Computed values

When Sr₃Fe₂NbO₉ [P-3m1, trigonal] is calculated with r²SCAN+U, the plasma energy is 1.20 eV, the square root of the mean-square Fermi velocity is 2.91 ×10⁵ m/s, the resistivity–mean free path product (ρλ) is 108 ×10⁻¹⁶ Ω m², the lowest plasma frequency ωp is 1.01 eV, the maximum plasma frequency is 1.28 eV and the product of resistivity and electron mean free path along the most favourable axis is 98.7 ×10⁻¹⁶ Ω m².
We ran PBEsol, Reuss's bound at 300 K, on the crystal relaxed again in that on Tb3Fe5O12 [Ia-3d] and found that its incompressibility is 156 GPa.
When C₁₆H₁₁ClOSe [P-1, triclinic] is calculated with r²SCAN+rVV10, the elastic stiffness constant C11 is 19.4 GPa, the elastic stiffness constant C12 is 8.2 GPa, the elastic stiffness constant C13 is 6.3 GPa, the elastic stiffness constant C22 is 15.8 GPa, the elastic stiffness constant C23 is 10.8 GPa and the elastic stiffness constant C33 is 26.0 GPa.
When CuInO(PO4) [Pnma] is calculated with r2SCAN meta-GGA, the shear modulus of elasticity is 54.7 GPa, the Young's modulus E is 146 GPa, the Poisson's ratio ν is 0.33, the D_calc is 5.07 g/cc, the bulk modulus under hydrostatic loading is 142 GPa and the universal anisotropy is 0.46.
We ran r2SCAN meta-GGA on full-Heusler Co₂FeAl and found that its length of lattice vector a is 5.659 Å, its D_calc is 7.356 g/cc, its average nearest-neighbor distance is 2.450 Å, its minimum first-shell distance around Al is 2.450 Å and its longest Al bond length in the first coordination shell is 2.450 Å. Experiment gives it a = 5.73 Å (polycrystal, X-ray diffraction).
When Zr₁₁Co₄Ga₉ [Cmmm, orthorhombic] is calculated with r2SCAN meta-GGA, the gallium 4p occupation number per atom is 2.3 and the centroid of the occupied Ga 4p PDOS (EF = 0) is -2.88 eV.
When amorphous Sb15Ge13Te48Se24 is calculated with r²SCAN+rVV10 (remark: a learned potential made the glass), the isochoric specific heat capacity from harmonic phonons at 500 K is 0.228 J/(g K) and the isochoric specific heat capacity from harmonic phonons at 600 K is 0.229 J/(g K).
We ran rVV10 on L12 scandium trialuminide and found that its density of electronic states g(E) within roughly 0.4 eV on either side of the Fermi level is 0.334 states/eV per atom.
When PuNb2O8 [C2/m] is calculated with r2SCAN meta-GGA, the valence band effective density of states Nv at 300 K is 2.6e+20 per cm³, the spacing between the uppermost valence band and the next one of like spin is 0.03 eV and the absolute VBM↑–VBM↓ separation is 0.33 eV.
We ran r2SCAN meta-GGA on CaCu₂O₄ [Pmna, orthorhombic] and found that its optical permittivity ε_opt is 6.56, its phonon contribution to the static permittivity is 3.37, its refractive index is 2.56, its birefringence Δn is 0.797, its sub-bandgap reflectance is 0.192 and its electronic polarisability is 13.2 Å³ per formula unit.
When chromium thiophosphate (CrPS₄) [C2/m, monoclinic] is calculated with PBEsol+DMFT, the largest persistent d-electron local moment in the paramagnet is 3.095 μB and the largest equal-time local magnetic moment of any d shell is 3.304 μB.
We ran r²SCAN+U shifted to the HSE06 gap on CaBiFeO5 [P21/c] and found that its zero-frequency electronic refractive index is 2.00, its optical permittivity ε_opt is 4.00, its 589 nm refractive index is 2.11, its long-wavelength birefringence is 0.169, its refractive-index anisotropy at 589 nm is 0.220 and its direct absorption edge (α = 1 μm⁻¹) is 2.68 eV.
We ran r²SCAN+rVV10 on melt-quenched amorphous IGTO (In:Sn:Ga = 54:32:14) (remark: a learned potential made the glass) and found that its high-frequency dielectric constant ε∞ is 4.35 and its static dielectric constant ε0 is 16.3.
We ran r2SCAN meta-GGA on Cu₂PtGa [Pmmn, orthorhombic] and found that its copper 3d occupation number per atom is 9.7, its centroid of the occupied Cu 3d PDOS (EF = 0) is -3.05 eV, its platinum 5d occupation number per atom is 9.1, its centroid of the occupied Pt 5d PDOS (EF = 0) is -3.70 eV, its gallium 4s occupation number per atom is 1.3 and its centroid of the occupied Ga 4s PDOS (EF = 0) is -7.53 eV.
We ran r²SCAN with HSE06 band edges on substitutional magnesium on the gallium site in cuspidine-type Pr₄Ga₂O₉ (4e Wyckoff site, (x, y, z) = (0.15, 0.19, 0.62)) (remark: further charges may be stable) and found that its ZPL energy for electron capture by the 0 charge state is 3.92 eV, its structural relaxation energy after a defect of charge 0 captures an electron is 1.25 eV, its average phonon energy ⟨ħω⟩ for electron trapping at a defect of charge 0 is 50 meV, its Huang–Rhys factor (lower bound) for electron capture in the 0 charge state is 25.1, its classical nonradiative multiphonon (NMP) barrier for electron capture in charge state 0 is 1.43 eV and its emission maximum assuming radiative electron capture by a center of charge 0 is 2.67 eV.
When CoSnSi₂ [P-3m1, trigonal] is calculated with r2SCAN meta-GGA, the D_calc is 6.01 g/cc, the energy above the convex hull of competing phases is 271 meV atom⁻¹, the cohesive energy (E_coh) is 4.36 eV atom⁻¹ and the DOS(EF) is 0.42 per eV per atom.
When olivine-type NaTbGeO₄ is calculated with r2SCAN meta-GGA, the static εr is 8.4.
When the (100) face of TiSnO₄ [I4₁md, tetragonal] (outermost layer O, subsurface TiSnO₂) is calculated with r2SCAN meta-GGA, the offset of the empty surface band minimum below the bulk CBM is 0.28 eV and the average surface stress (fxx + fyy)/2 (positive in tension) is 1.0 N/m.
When PuOF₂ [C2/c, monoclinic] is calculated with r²SCAN shifted to the HSE06 gap, the direct absorption edge (α = 1 μm⁻¹) is 2.80 eV, the computed absorption onset relative to the band gap is 0.02 eV, the direct absorption edge (α = 10 μm⁻¹) is 3.11 eV, the α_direct at λ = 589 nm is 0.00 per μm and the ideal solar cell efficiency η (thickness L = 0.5 μm, direct absorption) is 6.9 %.
We ran r2SCAN meta-GGA on Li₃Pu₃TaS₈ [R-3m, rhombohedral] and found that its computed band gap in the presence of spin-orbit coupling is 0.00 eV.
We ran r²SCAN+rVV10 on a P-6m2 WC(10-10)/P-4m2 AlInAs₂(001) [zincblende (100)] junction, coincidence cell 3 (remark: this method failed a lab check: work of separation) and found that its work of separation per unit area is 0.818 J/m^2.
We ran rSCAN on ScAlN2 [Pmmn] (+1.5% uniaxial strain along [100]) and found that its E_strained − E_unstrained is 3.225 meV atom⁻¹ and its longitudinal stress in uniaxial tension (+) or compression (−) is 7.023 GPa.
We ran r2SCAN meta-GGA on BaLaScO₄ [I4mm, tetragonal] and found that its formation energy is -3.51 eV atom⁻¹.
We ran r2SCAN meta-GGA on CdMn₇O₁₂ [Im-3, cubic] and found that its D_calc is 5.75 g/cc, its energy above the convex hull of competing phases is 22 meV atom⁻¹, its cohesive energy (E_coh) is 4.87 eV atom⁻¹ and its DOS(EF) is 0.13 per eV per atom.
We ran GGA-PBEsol on BeCdHgS₃ [Cm, monoclinic] and found that its directional harmonic mean hole mass ⟨1/mh*⟩⁻¹ is 0.337 m_e, its shear modulus (VRH average) is 25.58 GPa, its modulus of elasticity (Hill average) is 68.35 GPa, its Poisson's ratio νH in the Hill approximation is 0.336 and its polycrystalline longitudinal sound velocity is 4.315 km/s.
We ran r²SCAN+rVV10 on Bi2TeSeI2 [Pm] and found that its energy above the ground-state hull is 12 meV atom⁻¹, its cohesive energy (E_coh) is 2.64 eV atom⁻¹, its D_calc is 6.51 g/cc and its ΔEf with SOC is -0.351 eV atom⁻¹.
When NiB [P63/mmc] is calculated with r2SCAN meta-GGA, the average volume per atom is 8.4 Å³ per atom. Measurements on NiB (Cmcm) find a volume of 8.02 Å³/atom (diffraction).
We ran r²SCAN+rVV10 on a self-trapped hole (STH) in AgCdInSe₃ [Cm, monoclinic] (remark: no self-trapped carrier was found) and found that its stabilisation energy of the self-trapped state is 0.00 eV.
When Zr₂SbAs [R3m, rhombohedral] is calculated with r2SCAN meta-GGA, the imaginary part of the interband dielectric function at 0.5 eV is 55, the imaginary part of the interband dielectric function at 0.75 eV is 50, the imaginary part of the interband dielectric function at 1 eV is 34, the imaginary part of the interband dielectric function at 1.25 eV is 27, the imaginary part of the interband dielectric function at 1.5 eV is 24 and the imaginary part of the interband dielectric function at 2 eV is 21.
We ran r2SCAN meta-GGA on Co₂PdPt₈ [C2/m, monoclinic] and found that its DOS at the Fermi level (SOC included) is 0.97 per eV per atom.
We ran r2SCAN meta-GGA on a neutral mercury monovacancy (next to 4 S) in Hg₂Zn₅S₆Se [P1, triclinic] (simulation box of 28 atoms) and found that its average displacement of first-nearest-neighbor atoms away from the defect site is -0.141 Å and its largest displacement of a host atom is 0.224 Å.
We ran r2SCAN meta-GGA on Y4PtPSe2 [P2/m] and found that its reflectivity (450 nm) is 32 %, its reflectivity (550 nm) is 23 %, its reflectivity (633 nm) is 18 % and its reflectivity (650 nm) is 18 %.